At the r²SCAN+rVV10 level, the cadmium zinc selenide CdZn3Se4 in Amm2, No. 38 shows a volume of 23.9 Å³ per atom.
According to DFT-r2SCAN, LaO3 in Cmcm, No. 63 has a volume of 13.5 Å³ per atom.
According to PET-MAD-S 1.6 (machine-learned potential), the beryllium zinc sulfide BeZnS2 in P-4m2, No. 115 has a volume of 16.9 Å³ per atom.
According to DFT-HSE06, the titanium aluminum bismuth antimonide Ti8Al2BiSb in P-1, No. 2 has a volume of 17.4 Å³ per atom.
According to DFT-r2SCAN, the lanthanum manganese nitride LaMnN3 in C2/m, No. 12 has a volume of 14.2 Å³ per atom.
At the DFT-r2SCAN level, the yttrium scandium zinc carbide Y4Sc2Zn3C3 in C2/c, No. 15 shows a volume of 19.3 Å³ per atom.
At the DFT-r2SCAN level, KGeClF2 in P21/m, No. 11 shows a volume of 22.3 Å³ per atom.
According to r²SCAN+rVV10, C6H9ClCuN2O4 in P-1, No. 2 has a volume of 9.3 Å³ per atom. In the lab, C6H9ClCuN2O4 (P-1) shows a volume of 10.00 Å³/atom (296 K, diffraction).
According to r²SCAN0, Be4CdS2Se3 in Imm2, No. 44 has a volume of 17.8 Å³ per atom.
At the PET-MAD-S 1.6 (machine-learned potential) level, Sc6PtAuIn4 in I4/mmm shows a volume of 21.1 Å³ per atom.
At the PET-OMat-S (machine-learned potential) level, Ca2CoCuO4 in Cmmm shows a volume of 12.4 Å³ per atom.
According to MACE-MPA-0 (machine-learned potential), intermetallic Ti6InSn in Pmm2, No. 25 (superlattice period 1 + 1) has a volume of 18.0 Å³ per atom.
According to BLYP, LaNi12B6 in Cmc21 has a volume of 10.9 Å³ per atom. Experimentally, LaNi12B6 (Cmc21) has a volume of 10.37 Å³/atom (diffraction).
At the DFT-r2SCAN level, CsFeSe2 in Immm shows a volume of 33.0 Å³ per atom.
According to DFT-PBEsol, the lanthanum yttrium silver oxide LaY3Ag4O4 in I4mm, No. 107 ((100)-plane biaxial strain: +1%) has a volume of 18.8 Å³ per atom.
According to DFT-PBEsol, Ag12Sn2BiSb in I4/mmm has a volume of 18.6 Å³ per atom.
At the r²SCAN+rVV10 level, Ni3Pd in Fmmm shows a volume of 11.6 Å³ per atom.
According to r²SCAN+D3(BJ), C6F4I2 in P21/c (at 0.5 GPa) has a volume of 16.9 Å³ per atom. Measurements on C6F4I2 (P21/c) at ambient pressure find a volume of 17.39 Å³/atom (180 K, diffraction).
According to r²SCAN+U, the francium chromium molybdenum oxide FrCrMo2O8 in P-3m1, No. 164 has a volume of 19.3 Å³ per atom.
According to DFT-r2SCAN, InGaVO4 in Imma has a volume of 11.5 Å³ per atom.
According to HSE12s, the vanadium molybdenum nitride VMo5N3 in P3m1, No. 156 has a volume of 11.4 Å³ per atom.
At the DFT-r2SCAN level, CrAc2TeO8 in P-1, No. 2 shows a volume of 14.9 Å³ per atom.
At the r²SCAN+rVV10 level, the lithium zinc tin telluride Li2ZnSnTe4 in I-4, No. 82 shows a volume of 30.9 Å³ per atom.
According to DFT-r2SCAN, the strontium copper selenide SrCuSe2 in Cmcm, No. 63 ((001)-plane biaxial strain: -1.2%) has a volume of 25.8 Å³ per atom.
According to r²SCAN+rVV10, the silver antimonide Ag3Sb11 in Cm, No. 8 has a volume of 32.8 Å³ per atom.
According to vdW-DF2, Ca2AlNbO6 in Fm-3m has a volume of 11.9 Å³ per atom.
At the DFT-PBEsol level, the scandium chromium carbide ScCr4C4 in I4/m, No. 87 shows a volume of 9.9 Å³ per atom.
According to DFT-PBEsol, the tungsten hafnium molybdenum oxide WHfMoO6 in P312, No. 149 has a volume of 11.2 Å³ per atom.
According to PET-OMAD-S+D3(BJ) (machine-learned potential), the lithium beryllium phosphide LiBeP in R-3m, No. 166 has a volume of 12.5 Å³ per atom. Experiment gives LiBeP (P4/nmm) a volume of 13.15 Å³/atom (diffraction).
At the DFT-r2SCAN level, GdLu(PO4)2 in I-4m2 shows a volume of 11.9 Å³ per atom.
According to r²SCAN+rVV10, the sodium palladium telluride Na2PdTe2 in Cmc21, No. 36 has a volume of 26.8 Å³ per atom.
At the DFT-r2SCAN level, alpha-Pt12Si5 shows a volume of 14.8 Å³ per atom.